InMoF6 (Fm-3m); r2SCAN+U; magnetic moment per atom 0.38 μB per atom
cubic perovskite lanthanum aluminate; DFT-r2SCAN; bulk elastic modulus 212 GPa [measured: LaAlO3 (R-3c): bulk modulus 195.8 GPa (average of Carpenter et al.'s measured elastic constants)]
cubic FeV2O4; HSE06+D3; calculated band gap 2.10 eV
Cu3Au(100)/MnAs(10-10); r2SCAN+rVV10; separation work 2.27 J m-2; shortest film–substrate distance 2.31 angstrom; Φ(Cu3Au) − Φ(MnAs) -0.384 eV
rubidium aluminum sulfate (RbAl(SO4)2) (P-3m1); DFT-r2SCAN (remark: has imaginary modes); minimum phonon frequency (negative if imaginary) -139 cm^-1; phonon cutoff frequency 1316 cm^-1; maximum longitudinal phonon frequency at the Gamma point 1315 cm^-1
Eu2H3Cl (P-3m1); DFT-r2SCAN; Cl 3p orbital occupancy per atom 5.3; occupied Cl 3p band center relative to the valence band maximum -7.17 eV
Pd(111) on V2C(110) (ζ-Fe2N structure); r2SCAN+rVV10 (remark: this method failed its lab check); ideal work of separation (W_sep) 4.47 J m-2; work of adhesion (capped at twice the metal surface energy) 3.78 J m-2; wetting angle θ 0 °
CaCuAs (P6_3/mmc), Ca vacancy (V_{Ca}); DFT-HSE06; (0/-1) CTL above the VBM 0.00 eV; (0/-1) CTL below the CBM 0.52 eV; (-1/-2) CTL above the VBM 0.03 eV; (-1/-2) CTL below the CBM 0.49 eV
CdZnTe2 (R3m), holes; r2SCAN + SOC; 600 K Seebeck coefficient when doped to 1e+18 carriers per cubic centimeter 530 uV/K; 600 K Seebeck coefficient when doped to 1e+19 carriers per cubic centimeter 338 uV/K; 600 K Seebeck coefficient when doped to 1e+20 carriers per cubic centimeter 176 uV/K; 600 K Seebeck coefficient when doped to 1e+21 carriers per cubic centimeter 58 uV/K
L21 Pd2ZrSn; DFT-r2SCAN; ⟨q_Bader⟩(Pd) -0.92 e; ⟨q_Bader⟩(Zr) 1.69 e; ⟨q_Bader⟩(Sn) 0.14 e
Y2MoN4 (Pnma); DFT-r2SCAN; formation energy per atom -1.35 eV per atom
Y10CP (R-3m), 1 + 1 superlattice; DFT-r2SCAN; formation energy per atom -0.36 eV per atom